crystal & space group & theory & remark & result & experiment \\
\hline
CrFe4ZnO8 & #119 & r²SCAN+U & - & max. atomic moment 3.97 μ_B; saturation magnetic polarisation J_s 1.23 T; energy of the lowest non-ferromagnetic order relative to the ferromagnetic state -108 meV per magnetic atom & - \\
Cd2EuAs2 & #164 & r²SCAN+rVV10 & the magnetic order is undecided & max. atomic moment 6.85 μ_B; saturation magnetic polarisation J_s 0.66 T; abs((N_↑ − N_↓)/(N_↑ + N_↓)) at E_F 61 %; energy of the lowest non-ferromagnetic order relative to the ferromagnetic state 2 meV per magnetic atom & saturation moment per atom = 1.4 μB (trigonal layered, 4 K, magnetometry) \\
Mn2PN3 & #36 & r²SCAN+rVV10 & - & max. atomic moment 3.75 μ_B; saturation magnetic polarisation J_s 0.00 T; energy of the lowest non-ferromagnetic order relative to the ferromagnetic state -331 meV per magnetic atom & - \\
BiMnRbTe & #139 & DFT-r2SCAN & - & max. atomic moment 4.02 μ_B; saturation magnetic polarisation J_s 0.00 T; abs((N_↑ − N_↓)/(N_↑ + N_↓)) at E_F 0.0 %; energy of the lowest non-ferromagnetic order relative to the ferromagnetic state -74 meV per magnetic atom & - \\
CoCrO4 & I-4 & DFT-r2SCAN & - & max. atomic moment 2.35 μ_B; saturation magnetic polarisation J_s 0.00 T; energy of the lowest non-ferromagnetic order relative to the ferromagnetic state -8 meV per magnetic atom & - \\
Fe2OBr4 & C2/m & r²SCAN+U+rVV10 & - & max. atomic moment 3.46 μ_B; saturation magnetic polarisation J_s 0.00 T; energy of the lowest non-ferromagnetic order relative to the ferromagnetic state -293.7 meV per magnetic atom & - \\
Sr2Pb2CuFeO6 & Pnc2 & r²SCAN+U & - & max. atomic moment 3.87 μ_B; saturation magnetic polarisation J_s 0.00 T; energy of the lowest non-ferromagnetic order relative to the ferromagnetic state -215 meV per magnetic atom & - \\
Cr2PdSe4 & #227 & DFT-r2SCAN & - & max. atomic moment 2.85 μ_B; saturation magnetic polarisation J_s 0.41 T; abs((N_↑ − N_↓)/(N_↑ + N_↓)) at E_F 24 %; energy of the lowest non-ferromagnetic order relative to the ferromagnetic state 39 meV per magnetic atom & - \\
ThCo4B & P6/mmm & DFT-r2SCAN & the magnetic order is undecided & max. atomic moment 1.80 μ_B; saturation magnetic polarisation J_s 0.52 T; abs((N_↑ − N_↓)/(N_↑ + N_↓)) at E_F 55 %; energy of the lowest non-ferromagnetic order relative to the ferromagnetic state 3 meV per magnetic atom & - \\
CrCsCl3 & #15 & r²SCAN+rVV10 & - & max. atomic moment 3.37 μ_B; saturation magnetic polarisation J_s 0.00 T; energy of the lowest non-ferromagnetic order relative to the ferromagnetic state -57 meV per magnetic atom & CrCsCl3 (phase not stated): ordered moment = 3.2 μB (for Cr, neutron diffraction) \\
NpAsSe & #11 & DFT-r2SCAN & - & max. atomic moment 3.68 μ_B; saturation magnetic polarisation J_s 0.00 T; abs((N_↑ − N_↓)/(N_↑ + N_↓)) at E_F 0.0 %; energy of the lowest non-ferromagnetic order relative to the ferromagnetic state -11 meV per magnetic atom & - \\
CuRbF4 & #59 & DFT-r2SCAN & - & max. atomic moment 1.10 μ_B; saturation magnetic polarisation J_s 0.00 T; energy of the lowest non-ferromagnetic order relative to the ferromagnetic state -209 meV per magnetic atom & - \\
MoCsI4 & #160 & r²SCAN+rVV10 & - & max. atomic moment 2.18 μ_B; saturation magnetic polarisation J_s 0.00 T & - \\
BeCuS2 & #122 & DFT-r2SCAN & the magnetic order is undecided & max. atomic moment 0.19 μ_B; saturation magnetic polarisation J_s 0.08 T; abs((N_↑ − N_↓)/(N_↑ + N_↓)) at E_F 5 %; energy of the lowest non-ferromagnetic order relative to the ferromagnetic state 3.2 meV per magnetic atom & - \\
CoF3·2H2O & C2/m & r²SCAN+rVV10 & - & max. atomic moment 3.05 μ_B; saturation magnetic polarisation J_s 0.00 T; energy of the lowest non-ferromagnetic order relative to the ferromagnetic state -105 meV per magnetic atom & - \\
CaFeO4 & I41/amd & r²SCAN+U & - & max. atomic moment 1.38 μ_B; saturation magnetic polarisation J_s 0.00 T; energy of the lowest non-ferromagnetic order relative to the ferromagnetic state -17 meV per magnetic atom & - \\
SnTi2Mg & #131 & DFT-r2SCAN & - & max. atomic moment 0.13 μ_B; saturation magnetic polarisation J_s 0.06 T; abs((N_↑ − N_↓)/(N_↑ + N_↓)) at E_F 3 %; energy of the lowest non-ferromagnetic order relative to the ferromagnetic state 1 meV per magnetic atom & - \\
MoLiO2 & #227 & r²SCAN+U+rVV10 & - & max. atomic moment 1.69 μ_B; saturation magnetic polarisation J_s 0.00 T & - \\
TcCrLaBaO6 & #216 & DFT-r2SCAN & - & max. atomic moment 2.25 μ_B; saturation magnetic polarisation J_s 0.00 T; energy of the lowest non-ferromagnetic order relative to the ferromagnetic state -258 meV per magnetic atom & - \\
TiNiB & Pnma & DFT-r2SCAN & - & max. atomic moment 0.15 μ_B; saturation magnetic polarisation J_s 0.15 T; abs((N_↑ − N_↓)/(N_↑ + N_↓)) at E_F 4 %; energy of the lowest non-ferromagnetic order relative to the ferromagnetic state 2 meV per magnetic atom & - \\
Pt3CeB & #99 & DFT-PBE & - & max. atomic moment 0.54 μ_B; saturation magnetic polarisation J_s 0.09 T; abs((N_↑ − N_↓)/(N_↑ + N_↓)) at E_F 60 %; energy of the lowest non-ferromagnetic order relative to the ferromagnetic state 15 meV per magnetic atom & - \\
CrB3S6 & #148 & DFT-r2SCAN & - & max. atomic moment 2.73 μ_B; saturation magnetic polarisation J_s 0.00 T; energy of the lowest non-ferromagnetic order relative to the ferromagnetic state -11 meV per magnetic atom & - \\
VRb4P2H2 & #139 & DFT-r2SCAN & the magnetic order is undecided & max. atomic moment 1.14 μ_B; saturation magnetic polarisation J_s 0.04 T; abs((N_↑ − N_↓)/(N_↑ + N_↓)) at E_F 100 %; energy of the lowest non-ferromagnetic order relative to the ferromagnetic state 0.1 meV per magnetic atom & - \\
Cr2Mn3O8 & #12 & DFT-r2SCAN & - & max. atomic moment 3.58 μ_B; saturation magnetic polarisation J_s 0.95 T; abs((N_↑ − N_↓)/(N_↑ + N_↓)) at E_F 100 %; energy of the lowest non-ferromagnetic order relative to the ferromagnetic state -14.8 meV per magnetic atom & - \\